Simulation summary

[r2SCAN+rVV10 with HSE06 band edges] P42/mnm MgF2(101) on C2/c CaAl4O7(100): valence offset (film less substrate) = -2.35 eV, conduction offset (film less substrate) = 1.40 eV
[r2SCAN+SOC] FeGeAsO (P4/nmm): orbital moments (spins along [110], Fe) = 0.060 μB
[time-dependent r2SCAN] Al5Se8 (F-43m): main peak of electron energy loss by TDDFT = 18.5 eV
[HSE06] NiF3 (R-3), (10-11)-oriented surface, outermost layer a half layer of Ni, subsurface F, from the bulk band edges (remark: The electron affinity lies outside the usual range, so it may be wrong): surface ionization energy = 11.42 eV
[r2SCAN+rVV10 shifted to the HSE06 gap] TlAsO3 (P-31c): refractive index at 589 nm (across c) = 2.16, refractive index at 589 nm (along c) = 2.18
[r2SCAN] Ca2MnAlSe5 (Cmc2_1): mean phonon frequency (Ca) = 151 cm-1, mean phonon frequency (Mn) = 160 cm-1, mean phonon frequency (Al) = 307 cm-1, mean phonon frequency (Se) = 127 cm-1
[r2SCAN+rVV10] Pt2Si (100) [I4/mmm] on SrS2 (100) [I4/mcm] (remark: this method failed a lab check: work of separation): work of separation = 1.35 J/m²
[r2SCAN] ErPt3Al5 (Pnma): plasma frequency = 3.98 eV, rms Fermi velocity = 5.98 ×10⁵ m/s, resistivity times mean free path = 19.2 ×10⁻¹⁶ Ω m², lowest plasma frequency = 2.76 eV, highest plasma frequency = 5.52 eV, resistivity times mean free path along best axis = 10.7 ×10⁻¹⁶ Ω m²
[r2SCAN+rVV10] Ba2Ca2Sb2O (I4/mmm): mean on site force constant (Ba) = 65 N/m, mean on site force constant (Ca) = 82 N/m, mean on site force constant (Sb) = 77 N/m, mean on site force constant (O) = 69 N/m
[r2SCAN+U] TlPuSn2Br8 (P-1): energy above hull = 45 meV/atom, density = 4.87 g/cm³
[r2SCAN+D3(BJ)] C23H25NO4 (P-1): longest distance from H to its first shell of neighbours = 1.092 Å
[r2SCAN] Zr6SnN (R-3): field gradient Vzz (Zr) = -6.32 ×10²¹ V/m², field gradient's asymmetry (Zr) = 0.88, quadrupole coupling size (Zr) = 26.9 MHz, highest NQR line (Zr) = 7.25 MHz, field gradient Vzz (Sn) = 6.03 ×10²¹ V/m², field gradient's asymmetry (Sn) = 0.00
[HSE06+SOC] Bi2Se2S (Immm), electrons: highest power factor over relaxation time (with a coefficient of at least 100 microvolt per K, 300 K) = 3.6 ×10¹⁰ W/(m K² s), highest power factor over relaxation time (with a coefficient of at least 100 microvolt per K, 600 K) = 39 ×10¹⁰ W/(m K² s)
[r2SCAN+rVV10] Sb(SO4)(OH)·H2O (P2_1/c): energy above hull = 0.0 meV/atom, cohesive energy = 4.04 eV/atom, density = 3.62 g/cm³, formation energy with spin-orbit coupling = -1.314 eV/atom
[HSE06] NbV3Se2S6 (Pmm2): computed band gap = 0.58 eV
[SCAN] hexagonal LiO, -4.5% (10-10) biaxial strain, out-of-plane dimension fixed: computed band gap = 3.25 eV; vs lab value: unstrained LiO (P63/mmc): optical gap = 3.0 eV (powder, 295 K, UV/Vis diffuse reflectance)
[r2SCAN+U] YMnW2O8 (P-1): volume = 12.2 Å³ per atom
[r2SCAN] Sc2Ir3Si4 (Cmce): permittivity at 633 nm (ε1) = 1.0, permittivity at 633 nm (ε2) = 15
[r2SCAN+SOC] ThZrN2Te (P2_1/m): valence spin splitting = 0.00 meV, valence spin splitting coefficient α = 0.00 eV Å, conduction spin splitting = 0.00 meV, conduction spin splitting coefficient α = 0.00 eV Å
[r2SCAN+rVV10] Ba2AuP3 (Fmmm): plasma frequency = 1.84 eV, rms Fermi velocity = 3.35 ×10⁵ m/s, resistivity times mean free path = 53.8 ×10⁻¹⁶ Ω m², lowest plasma frequency = 1.18 eV, highest plasma frequency = 2.16 eV, resistivity times mean free path along best axis = 42.7 ×10⁻¹⁶ Ω m²
[r2SCAN shifted to the HSE06 gap] NdCuS2 (P2_1/c) (remark: 4f levels left out): computed onset above band gap = 0.07 eV, onset of direct absorption at 10 per μm = 2.79 eV, direct absorption at 589 nm = 0.75 per μm, efficiency of an ideal solar cell 0.5 μm thick by direct absorption = 19.3 %
[r2SCAN+rVV10] BaTmAuTe3 (Cmcm): hole mass (along a) = 0.18 m_e, hole mass (along c) = 0.69 m_e, hole mass (along b) = 0.94 m_e
[r2SCAN] U2PtC2 (I4/mmm), (110)-oriented surface, d_slab = 9.8 Å: work function = 2.83 eV
[r2SCAN+rVV10 shifted to the HSE06 gap] Tl5BiS4 (C2/m): refractive index at 589 nm (at 34° from c) = 4.15, refractive index at 589 nm (along b) = 4.36, refractive index at 589 nm (at 56° from a) = 4.46
[r2SCAN] LiAl5Te8 (P-42m): density = 4.34 g/cm³, energy above competing phases = 19 meV/atom, cohesive energy = 3.32 eV/atom
[r2SCAN] La2MgPdO6 (P2_1/c), temperature: 600 K: lattice thermal conductivity within one 100 nm grain (a) = 2.0 W/(m K), lattice thermal conductivity within one 100 nm grain (b) = 1.9 W/(m K), lattice thermal conductivity within one 100 nm grain (c) = 2.0 W/(m K)
[r2SCAN] B19 MoRh: lattice constant a = 4.412 Å, lattice constant b = 2.738 Å, lattice constant c = 4.814 Å, density = 11.36 g/cm³, mean distance to the nearest neighbour = 2.703 Å
[r2SCAN] IrCuGaAl (Cmme): resistivity times mean free path along worst axis = 105 ×10⁻¹⁶ Ω m²
[HSE06] Li4U3TiS8 (R-3m): computed band gap = 0.00 eV
[r2SCAN] GaSb, vacancy–H complex (V_{Sb}–H_{i}) (remark: v_Sb–H_i(-1) can rearrange into a lower defect; v_Sb–H_i can rearrange into a lower defect): transition level above valence band (0/-1) = 0.45 eV
[r2SCAN] Mg4Pd9AuP4 (Cm), widely separated impurity pair: density of states within about 0.4 eV of the Fermi level = 0.235 states/eV per atom
[r2SCAN] Sr2H2Po (I4/mmm): r2SCAN gap without the coupling = 1.69 eV